{"compound": "MgPbZnSnTe4", "space_group": "P2/m", "method": "PBEsol", "remark": "without LO-TO splitting", "highest zone-center phonon [cm⁻¹]": 196}
{"compound": "monoclinic MnNi2PdPt", "space_group": "P21/m", "method": "r2SCAN", "mean Bader basin volume (Mn) [Å³]": 10.3, "mean Bader basin volume (Ni) [Å³]": 11.1, "mean Bader basin volume (Pd) [Å³]": 15.4, "mean Bader basin volume (Pt) [Å³]": 18.1}
{"compound": "tetragonal RuAl2", "space_group": "I4/mmm", "system": "+1% uniaxial strain along [110]", "method": "r2SCAN", "calculated band gap [eV]": 0.00, "measured": "unstrained RuAl2 (Fddd): band gap 0.3 eV (polycrystal, 95% dense, Arrhenius fit of resistivity above 500 K)"}
{"compound": "PaNbMoO6", "space_group": "P-31c", "method": "r2SCAN+U", "hole mass (in the ab plane) [m_e]": 2.3, "hole mass (along c) [m_e]": 2.1}
{"compound": "low-temperature monoclinic BaBiO3", "space_group": "P21/c", "system": "F on O's site, site 4e at 0.31 0.01 0.24, in the growth that favours it most", "method": "r2SCAN with HSE06 band edges", "remark": "further charges may be stable", "formation energy with Fermi level in mid gap [eV]": 0.71}
{"compound": "ruthenium(0001) on Si-terminated trivanadium silicide (111)", "method": "r2SCAN+rVV10", "remark": "this method failed its lab check", "work of separation [J/m²]": 4.74, "work of adhesion (at most twice the metal's surface energy) [J/m²]": 4.74, "contact angle [degrees]": 62}
{"compound": "δ-GaSe", "space_group": "P63mc", "system": "at 600 K", "method": "r2SCAN+rVV10", "lattice thermal conductivity within one 100 nm grain (a) [W/(m K)]": 6.9, "lattice thermal conductivity within one 100 nm grain (b) [W/(m K)]": 6.9, "lattice thermal conductivity within one 100 nm grain (c) [W/(m K)]": 0.41}
{"compound": "tetragonal MgNi2Si2", "space_group": "I4/mmm", "method": "r2SCAN", "states at the Fermi level [per eV per atom]": 0.47}